| Formula | Space group | System | Method | Result | measured |
|---|---|---|---|---|---|
| In$_{2}$AgPSe$_{2}$ | #119 | P on the Se site | r2SCAN+rVV10 with HSE06 band edges | ZPL position for hole capture by a center of charge -1 0.67 eV; reorganization energy for hole capture by the q = -1 defect 0.16 eV; avg. phonon energy (h⁺ capture at q = -1) 16 meV; lower-bound estimate of the Huang–Rhys parameter S for hole trapping in charge state -1 9.6; ΔE$_{b}$ (classical, nonradiative hole capture, q = -1) 0.43 eV; PL peak position for radiative hole capture by the -1 charge state 0.52 eV | - |
| AgF | Pmmn | - | DFT (r2SCAN) | V/N 14 Å³/atom | AgF (Fm-3m): volume 14.89 Å³/atom (diffraction) |
| RbAuN$_{12}$ | #15 | - | r2SCAN shifted to the HSE06 gap | calculated absorption onset energy minus bandgap 0.09 eV; direct optical absorption onset E$_{onset}$ at 10 μm⁻¹ 3.22 eV; α at 589 nm (direct transitions only) 0.00 per μm; η$_{max}$ of an ideal 0.5 μm thick solar cell (direct transitions only) 7.6 % | - |
| KTaSe2 | P63/mmc | - | MACE-MPA-0 (machine-learned potential) | lowest zone-centre optic mode frequency (negative when imaginary) 28.79 cm^-1 | - |
| Sr4Al3Sn | Pmm2 | - | DFT (r2SCAN) | orbital-resolved DOS at E$_{F}$ for Sr 4d (eV⁻¹ per Sr atom) 0.50; orbital-resolved DOS at E$_{F}$ for Al 3p (eV⁻¹ per Al atom) 0.70; orbital-resolved DOS at E$_{F}$ for Sn 5s (eV⁻¹ per Sn atom) 0.011; orbital-resolved DOS at E$_{F}$ for Sn 5p (eV⁻¹ per Sn atom) 0.23 | - |
| InLa$_{2}$Ge$_{2}$ | #55 | - | DFT (r2SCAN) | mean Bader effective charge Q$_{B}$ of La 1.37 e; mean Bader effective charge Q$_{B}$ of In -0.55 e; mean Bader effective charge Q$_{B}$ of Ge -1.10 e | - |
| Bi3B7O12 | P-1 | - | DFT (r2SCAN) | mean Bader effective charge Q$_{B}$ of Bi 0.77 e; mean Bader effective charge Q$_{B}$ of B 2.44 e; mean Bader effective charge Q$_{B}$ of O -1.61 e | - |
| Ba$_{2}$Pt$_{4}$Ge$_{3}$Bi | #115 | - | DFT (r2SCAN) | V$_{zz}$(Ba) 2.55 ×10²¹ V/m²; EFG asymmetry parameter η at the Ba site 0.73; magnitude of C$_{Q}$(Ba) 14.5 MHz; highest Ba NQR frequency 7.89 MHz; V$_{zz}$(Bi) -39.7 ×10²¹ V/m²; EFG asymmetry parameter η at the Bi site 0.00 | - |